Simulation summary

## ordered PbZr$_{0.75}$Ti$_{0.25}$O$_{3}$ (space group I4mm)
DFT (r2SCAN) results
electrons per atom (filled shells, Ti 3d): 2.0
band centre from the valence band top (filled shells, Ti 3d): -3.17 eV
electrons per atom (filled shells, O 2p): 4.9
band centre from the valence band top (filled shells, O 2p): -2.33 eV

## BeScAlTiO$_{6}$ (space group P2$_{1}$2$_{1}$2$_{1}$), temperature: 300
DFT (r2SCAN) results
lattice thermal conductivity along c at 300 K by the Boltzmann equation in r2SCAN: 9.50 W/(m K)

## La2IrIn8 (space group P4/mmm)
DFT (r2SCAN) results
shear modulus: 37.7 GPa
Young's modulus: 95.3 GPa
Poisson ratio: 0.26
density: 8.31 g/cm³
hydrostatic bulk modulus: 67.3 GPa
universal anisotropy index: 0.02

## MnSc$_{2}$CrO$_{6}$ (space group P2$_{1}$/c), at 600 K
r2SCAN+U results
cubic forces at classical thermal displacements percent of harmonic: 20
four phonon percent of heat carrying phonons scattering: 13
tunnelling percent of conductivity: 25

## NiAu$_{5}$Zn$_{4}$ (space group P4/mmm)
DFT (r2SCAN) results
mean Bader charge (Ni): 0.31 e
mean Bader charge (Au): -0.57 e
mean Bader charge (Zn): 0.63 e

## Y$_{4}$Cu$_{6}$MnS$_{10}$ (space group P$\bar{1}$)
DFT (r2SCAN) results
electron density of states mass: 1.9 m_e
effective density of conduction states at 300 K: 6.5e+19 per cm³
distance to the next conduction band of its spin: 0.06 eV
hole mass: 2.2 m_e
hole density of states mass: 3.4 m_e
effective density of valence states at 300 K: 1.6e+20 per cm³

## Cu$_{3}$VTeS$_{3}$ (space group R3m), (0001) slab, outermost layer 3 Cu, subsurface 3 S and, on the other side, outermost layer V, subsurface Te
DFT (r2SCAN) results
mean surface energy: 0.59 J/m²
empty surface states below conduction bottom: 0.92 eV
mean tensile surface stress averaged over directions: 0.2 N/m

## CaV4O9 (space group P4/n)
r2SCAN+U results
formation energy: -2.66 eV/atom

## NbPtGa (space group P6$_{3}$/mmc)
DFT (r2SCAN) results
interband ε2 (3 eV): 13
interband ε2 (5 eV): 12

## LaSeF (space group P-6m2), electrons
r2SCAN+SOC results
highest power factor over relaxation time (300 K): 2.5 ×10¹⁰ W/(m K² s)
highest power factor over relaxation time (600 K): 7.0 ×10¹⁰ W/(m K² s)
highest power factor over relaxation time (900 K): 12 ×10¹⁰ W/(m K² s)

## CdSn$_{4}$Se$_{5}$ (space group I4/m)
hybrid DFT (HSE06) results
calculated band gap: 0.34 eV

## LiCuF$_{5}$ (space group C2/c)
r2SCAN shifted to the HSE06 gap results
calculated onset above band gap: 0.05 eV
onset of direct absorption at 10 per μm: 2.33 eV
direct absorption at 589 nm: 0.00 per μm
efficiency of an ideal solar cell 0.5 μm thick by direct absorption: 15.6 %

## Ta5VCrGa (space group Pmm2)
DFT-PBEsol results
magnetic moment: 0.07 μB/atom

## AgV$_{2}$(PO$_{4}$)(P$_{2}$O$_{7}$) (space group C2/c)
r2SCAN+U results
other spins edge below the valence band top: 1.04 eV
other spins edge above the conduction band bottom: 1.23 eV

## InZr$_{3}$F$_{13}$ (space group R$\bar{3}$m)
r2SCAN+rVV10 results
formation energy: -3.78 eV/atom

## Sr$_{2}$CaNpO$_{6}$ (space group P2$_{1}$/c)
DFT (r2SCAN) results
electron mass (at 5° from the normal to the ab plane): 10 m_e
electron mass (at 5° from a): 16 m_e
electron mass (along b): 19 m_e

## NaSrAs (space group P-62m)
r2SCAN+rVV10 results
remark: without LO-TO splitting
highest zone-center phonon: 220 cm-1

## C$_{14}$H$_{18}$ClNO$_{2}$ (space group P$\bar{1}$)
hybrid DFT (HSE06) results
calculated band gap: 4.72 eV

## ordered Hg$_{0.75}$Cd$_{0.25}$F$_{2}$ (space group Pm$\bar{3}$m)
DFT (r2SCAN) results
volume: 13.9 Å³/atom

## BaP$_{3}$ (space group C2/m)
r2SCAN+rVV10 results
formation energy: -0.85 eV/atom

## CsRbLiPO$_{4}$ (space group Pnma)
DFT (r2SCAN) results
volume: 16.7 Å³/atom

## BaMgSbF (space group P4/nmm)
DFT (r2SCAN) results
shear modulus: 25 GPa
Young's modulus: 64 GPa

## amorphous Fe70B24Nb6
DFT (r2SCAN) results
remark: a learned potential made the glass
density: 7.357 g/cm³
formation energy: -0.003 eV/atom

## U$_{3}$Pt$_{4}$Ga$_{2}$ (space group C2/m)
DFT (r2SCAN) results
field gradient Vzz (Ga): 11.1 ×10²¹ V/m²
field gradient's asymmetry (Ga): 0.17
quadrupole coupling size (Ga): 45.8 MHz
highest NQR line (Ga): 23.0 MHz

## MgP$_{2}$ (space group Cmce), p-type carriers
HSE06+SOC results
Seebeck coefficient at 600 K (doping 1e+18 per cm³): 555 μV/K
Seebeck coefficient at 600 K (doping 1e+19 per cm³): 358 μV/K
Seebeck coefficient at 600 K (doping 1e+20 per cm³): 178 μV/K
Seebeck coefficient at 600 K (doping 1e+21 per cm³): 75 μV/K

## HfS$_{2}$(0001) (P$\bar{3}$m1) on Sr$_{3}$GaN$_{3}$(0001) (P6$_{3}$/m)
r2SCAN+rVV10 with HSE06 band edges results
valence offset (film less substrate): -1.31 eV
conduction offset (film less substrate): -0.89 eV

## barium triselenide (space group P$\bar{4}$2$_{1}$m), F-for-Se substitution ($\mathrm{F_{Se}}$), site 4e at 0.19 0.69 0.48, in the growth that favours it most
r2SCAN+rVV10 with HSE06 band edges results
formation energy with Fermi level in mid gap: 1.33 eV

## 4Hb-tantalum disulfide, (0001) slab, outermost layer S, subsurface Ta and S
r2SCAN+rVV10 results
work function: 6.01 eV
experiment: TaS2 (P-3m1): work function = 5.2 eV

## C$_{2}$H$_{6}$O$_{2}$S (space group Cmcm)
optB88-vdW results
calculated band gap: 6.44 eV

## lithium thioantimonite (space group Pna2$_{1}$)
DFT (r2SCAN) results
electron mass (along c): 0.43 m_e
electron mass (along b): 0.87 m_e
electron mass (along a): 1.7 m_e

## TlUCl$_{5}$ (space group C2/c)
r2SCAN+U results
calculated band gap: 1.94 eV

## MgFeAl9 (space group P63/mmc)
DFT (r2SCAN) results
nearest neighbours (Fe–Al): 2.40 Å
nearest neighbours (Mg–Al): 3.17 Å